DFT results

## silver indium disulfide (AgInS2) (space group R-3m, No. 166), under 16 GPa
hybrid DFT (HSE06) results
theoretical band gap: 0.7 eV
measured: AgInS2 (I-42d) at ambient pressure: band gap = 1.87 eV (300 K)

## MgCd3ZnTe5 (space group R3m), (11-20) surface, 6.8 Å film
DFT (r2SCAN) results
surface ionization energy: 5.6 eV

## cubic dysprosium sesquioxide
hybrid DFT (HSE06) results
remark: 4f levels left out
theoretical band gap: 5.5 eV
measured: band gap = 5.0 eV

## AlGa2La (space group C2/m, No. 12)
DFT (r2SCAN) results
permittivity at 633 nm (ε1): 4.1
permittivity at 633 nm (ε2): 27

## Ba2GeP2 (space group P21/c, No. 14)
GW (G0W0@r²SCAN) results
theoretical widest gap near the Fermi level: 1.080 eV
theoretical gap between filled and empty levels: 1.080 eV

## Ni2TaSn (space group P63/mmc)
DFT (r2SCAN) results
unscreened plasma energy of free electrons: 3.03 eV
least unscreened plasma energy over polarisations: 2.86 eV
lowest plasmon: 16.61 eV
sunlight absorbed by an opaque piece: 49 %
daylight through a 10 nm film: 18 %
width of hyperbolic range: 0.00 eV

## LiFeAl2O6 (space group C2/m), (010) surface, 8.4 Å film
r²SCAN+rVV10 results
remark: not the ground state
net magnetic moment: 0.3 μB/atom

## Ga6YCa (space group Pmm2, No. 25)
DFT (r2SCAN) results
unscreened plasma energy of free electrons: 4.95 eV
least unscreened plasma energy over polarisations: 3.20 eV
lowest plasmon: 13.63 eV
plasmonic quality −ε1/ε2 at 633 nm: 0.36
sunlight absorbed by an opaque piece: 32 %
daylight through a 10 nm film: 16 %

## TiNbMoCu (space group F-43m), +0.5% biaxial strain in the (001) plane
DFT (PBEsol) results
remark: without LO-TO splitting
highest zone-center phonon frequency: 237 cm-1

## Al5Ni2Zr (space group I4/mmm, No. 139)
DFT (r2SCAN) results
interband ε2 (0.5 eV): 32
interband ε2 (0.75 eV): 32
interband ε2 (1 eV): 30
interband ε2 (1.25 eV): 26
interband ε2 (1.5 eV): 22
interband ε2 (2 eV): 19

## Zn2EuSb2 (space group P-3m1, No. 164)
r²SCAN+rVV10 results
states at the Fermi level per eV per atom of its element (Eu 5d): 0.090
states at the Fermi level per eV per atom of its element (Eu 4f): 0.25
states at the Fermi level per eV per atom of its element (Zn 3d): 0.002
states at the Fermi level per eV per atom of its element (Sb 5s): 0.007
states at the Fermi level per eV per atom of its element (Sb 5p): 0.063

## Zn3La4Sb8 (space group I-42m, No. 121)
r²SCAN+rVV10 results
interband ε2 (0.5 eV): 18
interband ε2 (0.75 eV): 12
interband ε2 (1 eV): 12
interband ε2 (1.25 eV): 11
interband ε2 (1.5 eV): 11
interband ε2 (2 eV): 12

## Pmc21 InGaN2(010) [wurtzite (10-10)] on P-3m1 Tm2O2S(0001)
r²SCAN+rVV10 with HSE06 band edges results
remark: 4f levels left out
valence offset (film less substrate): 0.35 eV
conduction offset (film less substrate): -2.19 eV

## TaOCl2Br (space group C2/m, No. 12), Se-for-Cl substitution (2-fold site), 1/12 substitution
r²SCAN+rVV10 results
substitution energy: 2.5 eV

## (01-14)-oriented GaCd2AsS2 surface (space group P3m1, No. 156)
r²SCAN+rVV10 results
surface energy: 0.7 J/m2

## PdSc6Ge2 (space group P-62m, No. 189)
DFT (r2SCAN) results
wavelength (dip in reflectance): 610 nm
reflectance (dip in reflectance): 40 %